Calculated properties

Q: What does SevenNet-0 (machine-learned potential) give for AgInSTe in I2₁2₁2₁?
A: The volume is 30.1 Å³/atom.

Q: What does DFT-PBEsol give for BaCaAg2As2 in P-3m1 (-0.75% uniaxial strain along [11-20])?
A: The volume is 24.0 Å³/atom.

Task: estimate the PET-OMat-S (machine-learned potential) result for Ru₇Al₂ in P3̄m1.
Answer: volume 14.0 Å³/atom

Q: What does DFT-r2SCAN give for Pd4Pt in R-3m?
A: The volume is 15.0 Å³/atom.

As measured, K2S3 (Cmc21) has a volume of 27.08 Å³/atom (diffraction).
Task: estimate the DFT-r2SCAN result for K₂S₃ (dipotassium trisulfide) in Cmc2₁.
Answer: volume 27.2 Å³/atom

Task: estimate the r2SCAN+rVV10 result for K2RhCl6 in Fm-3m.
Answer: volume 24.4 Å³/atom

As measured, ZrRu (Pm-3m) has a volume of 17.16 Å³/atom (diffraction).
Q: What does BLYP give for B2 ZrRu in Pm-3m?
A: The volume is 18.2 Å³/atom.

Q: What does DFT-HSE06 give for Sn₁₃O₂₄(SO₄)₂ in Cmmm?
A: The volume is 12.3 Å³/atom.

Q: What does DFT-r2SCAN give for Hf₄Co₂Al₅ in P2/m?
A: The volume is 17.3 Å³/atom.

Task: estimate the rVV10 result for In₂CdF₄ in I4/mmm ((001)-plane biaxial strain: +2.4%).
Answer: volume 18.0 Å³/atom

Task: estimate the r2SCAN+U result for ThV₂O₆ in C2/m.
Answer: volume 12.3 Å³/atom

Task: estimate the DFT-r2SCAN result for Na₂Sc₂TiS₆ in C2/m.
Answer: volume 21.1 Å³/atom

Q: What does PBEsol+D3 give for K2SiGeH6 in Pm?
A: The volume is 14.9 Å³/atom.

Task: estimate the r2SCAN+rVV10 result for LaNdMn₂As₂Te₂ in Pmm2.
Answer: volume 26.9 Å³/atom

Task: estimate the DFT-r2SCAN result for Mn5Ga2Ge in I-4m2 (-2% biaxial strain in the (001) plane) (remark: not the ground state).
Answer: volume 13.7 Å³/atom

Q: What does DFT-r2SCAN give for Ir₆LiAl₅ in Cmmm (+0.5% strain applied along the [001] axis)?
A: The volume is 13.2 Å³/atom.

Q: What does r2SCAN+rVV10 give for Cd6HgS6Se in R3m?
A: The volume is 25.6 Å³/atom.

Experiment gives BaCuFeF7 (Cc) a volume of 13.19 Å³/atom (diffraction).
Task: estimate the r2SCAN+U result for BaCuFeF7 in C2.
Answer: volume 13.1 Å³/atom

Task: estimate the DFT-r2SCAN result for Sc₂AuAl in P4/mmm.
Answer: volume 19.3 Å³/atom

Experimentally, Na2UO4 (Pccn) has a volume of 14.49 Å³/atom (diffraction).
Task: estimate the r2SCAN+rVV10 result for Na₂UO₄ (sodium monouranate) in P2/m.
Answer: volume 15.0 Å³/atom

Q: What does DFT-r2SCAN give for Sc6Ni5Cu in Cmmm?
A: The volume is 15.8 Å³/atom.

Task: estimate the DFT-PBEsol result for Ru4Pd4Ni in I4/mmm (+3% uniaxial strain along [001]).
Answer: volume 13.8 Å³/atom

Q: What does r2SCAN+rVV10 give for Ba₂C₂I in P1̄?
A: The volume is 30.1 Å³/atom.

Task: estimate the SevenNet-0 (machine-learned potential) result for TiZrGe in Pmm2.
Answer: volume 18.6 Å³/atom

Task: estimate the DFT-r2SCAN result for BaSrYTaO₆ in P2₁.
Answer: volume 14.6 Å³/atom

Q: What does PET-MAD-S 1.6 (machine-learned potential) give for KIF6 in R-3m?
A: The volume is 17.5 Å³/atom.

Task: estimate the r2SCAN+rVV10 result for YIn2Se4 in R-3m.
Answer: volume 29.2 Å³/atom

Task: estimate the r2SCAN+rVV10 result for Rb₃PaPu₂S₆ in C2/m.
Answer: volume 28.4 Å³/atom

Task: estimate the MACE-MPA-0 (machine-learned potential) result for Sr4Au4As3P in Imm2.
Answer: volume 26.5 Å³/atom

Experimentally, YbMnGe (P-62m) has a volume of 19.18 Å³/atom (diffraction).
Q: What does DFT-r2SCAN give for YbMnGe in P6̄2m?
A: The volume is 19.9 Å³/atom.

Task: estimate the DFT-r2SCAN result for La₂Pt₄GeSb₃ in P4̄m2.
Answer: volume 22.1 Å³/atom

Q: What does PET-OMat-S (machine-learned potential) give for TaNb₂Mo₅ in I4/mmm?
A: The volume is 16.6 Å³/atom.